Computed values

NaNCO [R3m, #160], at a pressure of 8 GPa; GGA-PBEsol; calculated electronic band gap: 4.54 eV
CuAgTl2Te2 [P4/nmm, #129]; HSE; calculated electronic band gap: 0.49 eV
orthorhombic RbH2AsO4; HSE; calculated electronic band gap: 6.05 eV
AuBaLiSb2 [P4/nmm, #129]; GGA-PBE; calculated electronic band gap: 0.00 eV
MoV2O6F4 [P21, #4]; r2SCAN+rVV10; calculated electronic band gap: 1.99 eV
MoP [P-6m2], +0.75% uniaxial strain along [1-100]; GGA-PBEsol; calculated electronic band gap: 0.00 eV [expt.: unstrained MoP (P-6m2): band gap = 0 eV (a metal, no gap)]
ClO2F [P1, #1]; r2SCAN+rVV10; calculated electronic band gap: 4.13 eV
K2LiVO4 [I-4]; HSE; calculated electronic band gap: 5.57 eV
AuCoSe2Br4 [C2/c, #15]; r2SCAN+rVV10; calculated electronic band gap: 1.00 eV
ordered Sn0.125Ge0.125Si0.75 [Amm2, #38]; PW91; calculated electronic band gap: 0.00 eV
TaHfN2 [P-6m2, #187]; PW91; calculated electronic band gap: 0.00 eV
kappa-AlFe3C [Pm-3m, #221]; GGA-PBE; calculated electronic band gap: 0.00 eV
ZrLi2N2 [P-3m1, #164], -1.6% equibiaxial strain in (0001); HSE06@PBE; calculated electronic band gap: 2.84 eV
NaTlO2 [R-3m]; PBE0@PBE; calculated electronic band gap: 2.43 eV
Mg2Si [Fm-3m, #225], +3% strain along [001], no Poisson relaxation; HSE; calculated electronic band gap: 0.53 eV [expt.: unstrained Mg2Si (antifluorite, Fm-3m): band gap = 0.77 eV (0 K)]
cubic Rb2Se, +0.75% equibiaxial strain in (001); DFT-LDA; calculated electronic band gap: 1.79 eV
RbBa2IO6 [Fm-3m]; HSE; calculated electronic band gap: 4.96 eV
In2AlN3 [I-4m2], +2.4% uniaxial strain along [001]; GGA-PBEsol; calculated electronic band gap: 0.42 eV
Nb2IrZn2Ga [Cmcm]; r²SCAN; calculated electronic band gap: 0.00 eV
CdPbF6 [R-3, #148]; HSE; calculated electronic band gap: 4.33 eV
Al2GaP3 [P3m1, #156], (11-20) surface plane, 7.7 Å thick film; HSE; calculated electronic band gap: 2.04 eV
Rh2LiSbO6 [P312, #149]; GGA-PBE; calculated electronic band gap: 1.58 eV
NiZrSb [Pnma, #62]; r²SCAN; calculated electronic band gap: 0.00 eV
NaZrTcH6 [P4/nmm]; r²SCAN; calculated electronic band gap: 2.35 eV
Cs2LiSbBr6 [Fm-3m]; DD-RSH-CAM with spin-orbit coupling; calculated electronic band gap: 3.88 eV
MnSrGe [P4/nmm, #129]; r2SCAN+rVV10; calculated electronic band gap: 0.07 eV
Pb5O2F6 [Cm, #8]; GGA-PBE; calculated electronic band gap: 3.51 eV
Mg(ClO4)2·4H2O [C2/m, #12]; DD-r2SCANH; calculated electronic band gap: 10.68 eV
ordered InGa0.5Al0.5O3 [P-6m2, #187]; HSE06+D3(BJ)-ATM; calculated electronic band gap: 3.77 eV
TaAgO3 [R-3c, #167]; HSE; calculated electronic band gap: 3.39 eV
SnAgY [P63mc, #186]; r²SCAN; calculated electronic band gap: 0.00 eV
cubic Co3O4; r2SCAN+U; calculated electronic band gap: 2.38 eV